Crystal; Symmetry; Case; Functional; Theoretical Eg [eV]; expt.
Sc6WO12; R-3; using the Ti6WO12 cell parameters; HISS; 5.6; -
LuC3O6H3; R3m; -; PBEsol; 3.8; -
NaGeO(AsO4); C2/c; -; r2SCAN; 3.1; -
BaSc(PO4)2; P-3m1; -; HSE06; 0.0; -
Sr2Ta2O7; Cmcm; +1.12% shear strain between [100] and [001]; PBEsol; 2.9; unstrained Sr2Ta2O7 (Cmcm): band gap = 4.5 eV
(11-20)-oriented ordered In0.5Ga0.5P surface; R-3m; 4.0 Å thin film; HSE06; 1.2; bulk In0.5Ga0.5P (phase not stated): band gap = 1.8 eV
Li3ReH8; I-42m; -; HSE06; 3.9; -
hafnium triselenide (HfSe3); P2_1/m; -; an optimally tuned hybrid with spin-orbit coupling; 1.0; optical gap = 1.02 eV (ZrSe3 type, diffuse reflectance spectroscopy)
Hf2ZrC3; P-3m1; -; r2SCAN; 0.0; -
SrCeF6; Fm-3m; -; HSE06; 5.6; -
PbHgSSe; P63mc; at 1 GPa; rVV10; 0.5; -
BaYCuTeSe2; Cmcm; -; r2SCAN+rVV10; 1.0; -
X2-Y2SiO5; C2/c; -; an optimally tuned hybrid with spin-orbit coupling; 7.7; optical gap = 6.69 eV (8 K)
lithium tungstate(IV); -; (001) slab, 12.5 Å thin film; sX-LDA; 5.1; bulk Li2WO4 (R-3): optical gap = 3.5 eV (indirect-transition Tauc fit, Kubelka-Munk Tauc plot)
Ag2Zn2TeO6; C2/m; at 4 GPa; TPSSh; 1.5; -
ZnAlON; Pmc2_1; -; GW (G0W0@r2SCAN); 4.0; -
Ba2NiF6; -; (0001)-cut slab, roughly 9 angstroms thick, using the ordered phase's crystallographic axes, outermost barium atoms replaced by strontium; rVV10; 2.1; -
EuH2P2O7; C2/c; -; HSE06; 3.0; -
Cs4Ni3F10; Cmce; -; HSE06; 6.2; -
Na3Pu3SnS8; R-3m; -; HSE06; 0.7; -
GaHfTaN4; Imma; -; HSE06; 0.6; -
CaFeSi2; Cmcm; external pressure of 2.5 GPa; PBEsol+DMFT; 0.0; -
Ra2PdAmO6; Fm-3m; -; HSE06; 1.1; -
Ni3S; Cmcm; under biaxial strain of +3% in the (001) plane; r2SCAN; 0.0; -